Simulation summary

We ran r²SCAN+rVV10 on LiBaAuS2 [P2/c, no. 13] and found that its electron band mass is 0.45 m_0.
When In2Ti5N3 [R-3m, no. 166] is calculated with r²SCAN, the plasma energy ħω_p is 2.9 eV, the Fermi velocity vF (rms) is 0.28 ×10⁶ m/s, the total DOS at the Fermi level (both spins) is 0.55 per eV per atom, the electron–phonon mass-enhancement parameter λ is 0.53, the transport electron-phonon coupling constant is 0.52 and the phonon energy at which the cumulative transport electron-phonon coupling reaches half its total is 30 meV.
When ScIrZn [P-62m, no. 189] is calculated with r²SCAN, the plasma frequency ωp is 3.11 eV, the root-mean-square Fermi velocity is 3.18 ×10⁵ m/s, the ρ·λ is 17.9 ×10⁻¹⁶ Ω m², the smallest principal plasma frequency is 2.91 eV, the maximum plasma frequency is 3.47 eV and the resistivity–mean free path product along the best axis is 15.1 ×10⁻¹⁶ Ω m².
We ran r²SCAN with HSE06 band edges on a vacancy on the barium sublattice in double perovskite barium indium tantalate (in the growth limit that most favours this defect) (remark: further charges may be stable) and found that its defect formation enthalpy with the Fermi energy at midgap is -0.34 eV.
We ran r²SCAN+SOC on Cs2SeF2Cl4 [I4/mmm, no. 139] and found that its hole effective mass (harmonic mean over directions) is 1.853 m_0.
We ran r²SCAN on WC-type ruthenium monoboride and found that its PDOS(EF) of ruthenium 4d orbitals per eV per atom of Ru is 0.42 and its PDOS(EF) of boron 2p orbitals per eV per atom of B is 0.065.
We ran r²SCAN on WP2 [C2/m] and found that its average volume per atom is 14.7 Å³ per atom. Measurements on it find a volume of 14.60 Å³/atom (diffraction).
We ran MS1 on Cr3Cu [P63/mmc, no. 194] (remark: doubtful: it includes the strain energy of another functional's geometry) and found that its ΔEf is 0.45 eV per atom.
When SrP3 [C2/m] is calculated with PET-OMat-S (machine-learned potential), the average volume per atom is 22.3 Å³ per atom.
When Ag2CO3 [P21/m] is calculated with HSE06, the electronic part of the relative permittivity (εel) is 3.81, the real part of the refractive index is 1.95, the refractive index anisotropy (Δn) is 0.164, the reflectance in the transparent region below the gap is 0.104 and the αel is 8.67 Å³ per formula unit.
When Li5Cr2N5 [P-1, no. 2] is calculated with r²SCAN, the magnetization M is 0.17 μ_B/atom.
We ran r²SCAN on LaPd2Ga2 [P4/nmm, no. 129] and found that its PDOS(EF) of lanthanum 5d orbitals per eV per atom of La is 0.92, its PDOS(EF) of lanthanum 4f orbitals per eV per atom of La is 0.099, its PDOS(EF) of palladium 4d orbitals per eV per atom of Pd is 0.25, its PDOS(EF) of gallium 4s orbitals per eV per atom of Ga is 0.056 and its PDOS(EF) of gallium 4p orbitals per eV per atom of Ga is 0.70.
When LaTiSbO6 [P312, no. 149] is calculated with r²SCAN (remark: signs depend on the cell's orientation), the r22 (ionic) is -2.60 pm/V and the r41 (ionic) is -1.88 pm/V.
When Sr2ZnTaO6 [C2/m, no. 12] is calculated with r²SCAN, the magnetization M is 0.10 μ_B/atom.
When MnNi3Zn2 [P4/mmm] is calculated with r²SCAN, the width of the photon-energy range with hyperbolic dispersion is 0.00 eV and the average interband ε₂ between 800 and 2500 nm is 23.
When ScPd5Sn [P4/mmm, no. 123] is calculated with r²SCAN, the CIELAB lightness is 82, the CIE a* is -1, the CIELAB yellow-blue coordinate b* is 3 and the chroma (C*ab) is 3.